Simulation summary

compound & space group & functional & remark & result & experiment \\
\hline
orthorhombic TaSr3As3O & Pnma & HSE & - & theoretical least direct gap 1.90 eV; theoretical band gap with spin-orbit coupling 1.83 eV; theoretical least direct gap with spin-orbit coupling 1.87 eV & - \\
trigonal RuMg2YbH8 & P-3m1 & r²SCAN & - & theoretical least direct gap 0.23 eV; theoretical band gap with spin-orbit coupling 0.00 eV & - \\
orthorhombic SiS2 & - & GW (G0W0@r2SCAN) & - & theoretical least direct gap 5.31 eV; quasiparticle weight at valence top 0.78; quasiparticle weight at conduction bottom 0.81 & - \\
monoclinic Rb2HAsO4·2H2O & P21/c & HSE & - & theoretical least direct gap 6.07 eV; theoretical band gap with spin-orbit coupling 6.05 eV & - \\
triclinic C15H19CuN3O2 & P-1 & HSE & - & theoretical least direct gap 2.83 eV & - \\
monoclinic ZrO2 & C2/m & HSE & - & theoretical least direct gap 6.20 eV; theoretical band gap with spin-orbit coupling 6.13 eV & ZrO2 (monoclinic, P21/c): smallest direct gap 5.3 eV (electron energy loss spectroscopy); ZrO2 (phase not stated): band gap 5.8 eV (indirect) \\
Cs2KI3 & P-3m1 & HSE & - & theoretical least direct gap 4.93 eV; theoretical band gap with spin-orbit coupling 4.60 eV; theoretical least direct gap with spin-orbit coupling 4.60 eV & - \\
trigonal InAgBaF6 & P312 & HSE & - & theoretical least direct gap 4.44 eV; theoretical band gap with spin-orbit coupling 4.32 eV & - \\
orthorhombic AgAsF7 & Pnma & HSE & - & theoretical least direct gap 3.00 eV & - \\
monoclinic Sn2Cs6O7 & P21/c & r²SCAN & - & theoretical least direct gap 3.08 eV & - \\
monoclinic TiBr4 & - & HSE & - & theoretical least direct gap 3.80 eV; theoretical band gap with spin-orbit coupling 3.71 eV & - \\
triclinic C20H22N2NiO10S2 & P-1 & HSE & - & theoretical least direct gap 3.49 eV & - \\
orthorhombic AcErO3 & Pnma & HSE & 4f levels left out & theoretical least direct gap 5.95 eV; theoretical band gap with spin-orbit coupling 5.82 eV; theoretical least direct gap with spin-orbit coupling 5.90 eV & - \\
B-Nb2O5 & C2/c & GW (G0W0@r2SCAN) & - & theoretical least direct gap 4.31 eV; quasiparticle weight at valence top 0.74; quasiparticle weight at conduction bottom 0.78; theoretical band gap with spin-orbit coupling 4.16 eV; theoretical least direct gap with spin-orbit coupling 4.31 eV & Nb2O5 (orthorhombic, Pbam): band gap 3.5 eV; Nb2O5 (phase not stated): band gap 3.4 eV (n-type) \\
orthorhombic ZnCd2S3 & Imm2 & HSE & - & theoretical least direct gap 2.37 eV; theoretical band gap with spin-orbit coupling 2.35 eV & - \\
trigonal Np2H2IBr3 & P3m1 & r2SCAN+rVV10 & - & theoretical least direct gap 1.71 eV; theoretical band gap with spin-orbit coupling 1.45 eV & - \\